First-principles data

We ran LDA on tetragonal IrNi (I4_1/amd) and found that its cell volume per atom is 12 Å³/atom. When orthorhombic ordered Y2Si0.5Ge0.5Te (Imma) (Imma site ordering, fraction of unlike pairs = 46%) is calculated with PET-OMAD-S (machine-learned potential), the cell volume per atom is 26 Å³/atom. We ran GFN1-xTB (tight binding) on tetragonal ordered Mo0.125W0.875 (P4/mmm) and found that its cell volume per atom is 17 Å³/atom. When tetragonal Ta3Ge (I-4) is calculated with r2SCAN, the cell volume per atom is 17 Å³/atom. We ran PBEsol on monoclinic Rb2HfCl2I4 (C2/m) and found that its cell volume per atom is 37 Å³/atom. When rhombohedral TlTbSe2 (R-3m) is calculated with r²SCAN+rVV10, the cell volume per atom is 29 Å³/atom. When orthorhombic YSc3Zr2 (Cmcm) is calculated with r2SCAN, the cell volume per atom is 26 Å³/atom. We ran r2SCAN on tetragonal ordered Cu3Ta0.5Nb0.5S4 (P-4m2) and found that its cell volume per atom is 21 Å³/atom. When monoclinic TiSSe (Pc) is calculated with PBEsol, the cell volume per atom is 26 Å³/atom. We ran SevenNet-l3i5 (machine-learned potential) on orthorhombic ScSbSTe2 (Imm2) and found that its cell volume per atom is 31 Å³/atom. When orthorhombic DyMn2 (Cmcm) is calculated with r2SCAN, the cell volume per atom is 19 Å³/atom. We ran HSEsol on tetragonal Mg8TiSn7As16 (I-4) and found that its cell volume per atom is 27 Å³/atom. We ran r2SCAN on tetragonal Sc2AgIn (P4/mmm) and found that its cell volume per atom is 21 Å³/atom. We ran r²SCAN+D3(BJ) on triclinic C12H10N2Te2 (P1) and found that its cell volume per atom is 12 Å³/atom. When trigonal Ta5Cr (P-3m1) is calculated with MS-PBEl, the cell volume per atom is 17 Å³/atom. We ran r2SCAN on orthorhombic LaAgSn (Pnma) and found that its cell volume per atom is 27 Å³/atom. When orthorhombic ordered HgGaI0.5Br0.5 (Pmc2_1) is calculated with r²SCAN+rVV10, the cell volume per atom is 30 Å³/atom. We ran rev-vdW-DF2 on tetragonal Zr3Te2 (I4/mmm) (biaxially strained by -1.5% in the (001) plane) and found that its cell volume per atom is 25 Å³/atom. We ran r2SCAN on monoclinic Pt3Cu2Ga (P2/m) and found that its cell volume per atom is 14 Å³/atom. When tetragonal SrIrAl (P4/nmm) is calculated with r²SCAN+rVV10, the cell volume per atom is 24 Å³/atom. When C10H10N4PtS4 (P-1) is calculated with r²SCAN+rVV10, the cell volume per atom is 12 Å³/atom. We ran r²SCAN+U+rVV10 on monoclinic Ag3NiCl8 (C2/m) and found that its cell volume per atom is 23 Å³/atom. When monoclinic TiSb2S5 (C2/m) is calculated with r²SCAN+D4, the cell volume per atom is 25 Å³/atom. We ran LDA on 6R-PbI2 and found that its cell volume per atom is 39 Å³/atom. When it is measured, the volume is 41.84 Å³/atom (diffraction). When triclinic ordered ScAl0.75Ga0.25O3 (P-1) is calculated with r2SCAN, the cell volume per atom is 9 Å³/atom. When hexagonal Hf4CuSnC2 (P-6m2) is calculated with r2SCAN, the cell volume per atom is 16 Å³/atom. When tetragonal Sc6CoNi3Zn2 (I4mm) is calculated with PET-OMat-S (machine-learned potential), the cell volume per atom is 17 Å³/atom. When rhombohedral Y4SeS2 (R-3m) is calculated with r2SCAN, the cell volume per atom is 24 Å³/atom. When cubic SmRh3B (Pm-3m) is calculated with r2SCAN, the cell volume per atom is 15 Å³/atom. When SmRh3B (Pm-3m) is measured, the volume is 14.76 Å³/atom (diffraction). We ran HSE06 on orthorhombic Nb2HfC3 (Immm) and found that its cell volume per atom is 11 Å³/atom. We ran r2SCAN on orthorhombic NbNiRh (Amm2) and found that its cell volume per atom is 14 Å³/atom. We ran AM05 on Ni2AuIn4 (R-3m) and found that its cell volume per atom is 19 Å³/atom.